Computed values

self-consistent phonons (a learned potential corrected by r2SCAN+rVV10, on DFT's structure as the potential relaxed it when warm) run on KYTe2 (No. 166), temperature: 300 finished: vibrational entropy at 300 K by SCPH in a potential corrected to r2SCAN = 172.0 J/(mol K), SCPH stabilisation temperature with a machine-learned force field corrected to the r2SCAN level = 0.0 K
PET-OMAD-S (machine-learned potential) run on wurtzite zinc monosulfide (ZnS), at p = 5 GPa finished: standard entropy at 298.15 K = 56.80 J/(mol K) [experiment: ZnS (phase not stated) at ambient pressure: standard entropy 57.7 J/(mol K) (298 K)]
PET-MAD, harmonic (on a structure that the potential relaxed and DFT didn't) run on HfBH (No. 166) finished: upper-to-lower edge frequency ratio of the lowest phonon band gap (machine-learning potential, 1 if no gap) = 2.16, zero-point energy from a machine-learned potential = 119.6 meV atom⁻¹, vibrational entropy at 298 K by a learned potential = 42.3 J/(mol K), lattice specific heat Cv at 298 K (harmonic phonons, ML potential) = 39.9 J/(mol K)
a learned potential, harmonic, on a structure that the potential relaxed and DFT didn't run on zinc tin antimonide (ZnSnSb2) (No. 122), element: Sb finished: upper-to-lower edge frequency ratio of the lowest phonon band gap (machine-learning potential, 1 if no gap) = 1, zero-point energy from a machine-learned potential = 24.4 meV atom⁻¹, vibrational entropy at 298 K by a learned potential = 163.2 J/(mol K), average vibrational frequency of Sb from a machine-learning potential = 125 cm⁻¹, one-dimensional root-mean-square displacement of antimony at 298 K (MLIP) = 0.108 Å
r2SCAN+U, harmonic, at constant volume run on CaNiF6 (No. 148) finished: CV at 298 K (harmonic, r²SCAN+U) = 159.2 J/(mol K)
PBEsol, harmonic run on CoF2 (P42/mnm) finished: edge ratio ν_high/ν_low of the lowest-frequency vibrational band gap calculated with PBEsol (1 if no gap opens) = 1, ZPE (PBEsol) = 47.1 meV atom⁻¹, phonon entropy at 298 K calculated with the PBEsol functional = 73.5 J/(mol K), constant-volume heat capacity at 298 K (PBEsol, harmonic approximation) = 65.1 J/(mol K) [experiment: standard entropy 82 J/(mol K) (tetragonal, 298 K), heat capacity 68.8 J/(mol K) (single crystal, 298 K)]
LDA run on rock salt silver monochloride (AgCl) (No. 225), at p = 4 GPa finished: mean linear thermal expansivity at room temperature = 14.50 ppm/K, macroscopic Grüneisen parameter at room temperature = 1.795, constant-pressure heat capacity at room temperature = 49.20 J/(mol K), standard entropy at 298.15 K = 86.16 J/(mol K) [experiment: AgCl (Fm-3m) at ambient pressure: linear thermal expansion coefficient 32.9 10⁻⁶/K (295 K, compiled room-temperature measurements), Grüneisen parameter 2.08, heat capacity 50.79 J/(mol K) (298 K), standard entropy 23 cal/(mol K) (298 K, heat capacity integration)]
a learned potential, harmonic, on a structure that the potential relaxed and DFT didn't run on Lu2MgSe4 (No. 74), element: Mg finished: upper-to-lower edge frequency ratio of the lowest phonon band gap (machine-learning potential, 1 if no gap) = 1, zero-point energy from a machine-learned potential = 25.8 meV atom⁻¹, vibrational entropy at 298 K by a learned potential = 264.6 J/(mol K), average vibrational frequency of Mg from a machine-learning potential = 184 cm⁻¹, one-dimensional root-mean-square displacement of magnesium at 298 K (MLIP) = 0.117 Å